Computed values

Within HSE06, CsNpVO6 [Imma] is found to have a calculated minimum direct band gap of 1.97 eV. Within PBEsol, orthorhombic strontium aluminum gallium sulfide (SrAlGaS4) [#23] is found to have a volume of 23 Å³ per atom. Sb3AsS6 [P21/m] was studied in r2SCAN+rVV10, where its As–S nearest-neighbor distance equals 2.30 Å and its Sb–S nearest-neighbor distance equals 2.38 Å. trigonal AgAsSeO6 [#149] (300 K) was studied in r2SCAN, where its a-axis phonon thermal conductivity κph equals 8.2 W/(m·K), its LTC along the b-axis equals 8.2 W/(m·K) and its phonon thermal conductivity parallel to c equals 1.3 W/(m·K). a NaMgF3(001) [Pnma]/SiO2(10-10) [P3221] junction was studied in r2SCAN+rVV10, where its minimum interfacial distance equals 1.63 Å. orthorhombic Pb6O10BN [#59] was studied in r2SCAN+rVV10, where its electron effective mass equals 1.70 mₑ. Within r2SCAN, trigonal Ca-Ru-Zn compound Ca2RuZn6 [#164] is found to have a product of resistivity and electron mean free path along the least favourable axis of 19.5 ×10⁻¹⁶ Ω m². monoclinic Pd-Pt-Cu compound Pd5PtCu6 [#12] was studied in r2SCAN, where its σ_abs/V for a small spherical nanoparticle in water at λ = 400–700 nm equals 19 μm²/μm³ and its σ_abs/V for a small spherical nanoparticle in water at λ = 700–1350 nm equals 4.1 μm²/μm³. InGeTe [R-3m] was studied in r2SCAN+rVV10, where its DOS-weighted average of E − EF over occupied Ge 4p states equals -3.36 eV, its number of electrons in occupied 5s states per Te atom equals 1.7, its DOS-weighted average of E − EF over occupied Te 5s states equals -11.30 eV, its number of electrons in occupied 5p states per Te atom equals 4.3 and its DOS-weighted average of E − EF over occupied Te 5p states equals -2.85 eV. Within LDA, Sc5CuSe6S2 [R3m] (+1% biaxial strain in the (0001) plane, other dimensions held) is found to have a calculated lowest direct bandgap of 0.958 eV. Within CHGNet 0.3.0 (machine-learned potential), rhombohedral hafnium tantalum vanadium oxide (HfTaV2O6) [#146] (pressurized to 20 GPa) (remark: doubtful: it relaxed to a cell whose proportions differ from the given one's by over 8%) is found to have a volume of 11 Å³ per atom. Within r2SCAN+SOC, tetragonal vanadium tantalum titanium carbide (V3Ta2TiC6) [#99] is found to have an electronic density of states near the Fermi level (within about 0.4 eV) of 0.463 states/eV per atom. Within r2SCAN with HSE06 band edges, substitutional S in diamond cubic Si [#227] (under the most favorable growth conditions for the defect) (remark: further charges may be stable) is found to have a ΔEf(q = +2) with the Fermi energy at the VBM of 1.38 eV, a ΔEf(q = +1) with the Fermi energy at the VBM of 1.76 eV and a ΔEf(q = 0) with the Fermi energy at the VBM of 2.61 eV. orthorhombic Ca2Sb2O7 [#74] was studied in GW (G₀W₀@r2SCAN), where its calculated energy band gap equals 4.6 eV. Measurements on it find an optical gap of 4.5 eV (from a Tauc plot, at an unstated temperature, by diffuse reflectance, on a powder). Within r2SCAN+rVV10, an YScO3(100) [Pnma]/Ca3WO6(010) [P21/c] junction is found to have a work of separation (WoS) of 2.78 J/m2, a minimum interfacial distance of 2.01 Å and an interface dipole Δ of 0.24 eV. Within r2SCAN, elpasolite CuKCs2F6 is found to have an average second-order on-site IFC of Cs atoms of 37 N/m, an average second-order on-site IFC of K atoms of 59 N/m, an average second-order on-site IFC of Cu atoms of 393 N/m and an average second-order on-site IFC of F atoms of 92 N/m.